With GGA-PBE, we obtain for Si on the Ga site (Si<sub>Ga</sub>) (next to 1 As and 3 P) in Ga<sub>3</sub>PAsSb (P3m1) (1 in 12) (remark: doubtful) a net spin moment of the cell of 0.331 μB and a largest spin moment on one atom of 0.035 μB. Calculations on pyrochlore Sc2Si2O7 (Fd-3m) with r2SCAN meta-GGA yield a net magnetic moment of 0.00 μB/atom. With r2SCAN meta-GGA, we obtain for Li<sub>6</sub>AgBiO<sub>6</sub> (R-3m) a formation energy of -1.60 eV/atom. Calculations on a 2D sheet of 1T-SnSSe (1 layer) with PET-MAD-S 1.6+D3(BJ) (machine-learned potential) yield a cleavage energy of 0.30 J/m2. With r2SCAN+rVV10, we obtain for TiSnO4 (I-4m2) a density of 5.09 g/cm³, an energy above competing phases of 95 meV/atom and a cohesive energy of 5.87 eV/atom. Calculations on CsCl-type rhodium aluminide (-1.5% uniaxial strain along [111]) with PET-OMAD-S (machine-learned potential) yield a volume of 13.0 Å³/atom. Calculations on AgAsBr4 (P2/m) (at 1 GPa) with PBEsol+D3(BJ) yield a computed band gap of 0.79 eV. Calculations on GeBi<sub>2</sub>Te<sub>4</sub> (R3m) with r2SCAN+rVV10 yield a volume of 32.7 Å³/atom. Experiment gives GeBi2Te4 (R-3m) a volume of 29.61 Å³/atom (diffraction). Calculations on Mg2Si (Fm-3m) with GW (G₀W₀@PBE) yield a computed smallest direct gap of 2.439 eV. When it is measured, the smallest direct gap is 2.17 eV. With r2SCAN+U, we obtain for NaCrVF<sub>6</sub> (P312) a formation energy of -3.04 eV/atom. With r2SCAN+rVV10, we obtain for Be(N3)Cl (P-6) a density of 1.85 g/cm³, an energy above competing phases of 305 meV/atom and a cohesive energy of 4.36 eV/atom. Calculations on Cs2Cd6As5 (R3m) with r2SCAN meta-GGA yield a formation energy of -0.32 eV/atom.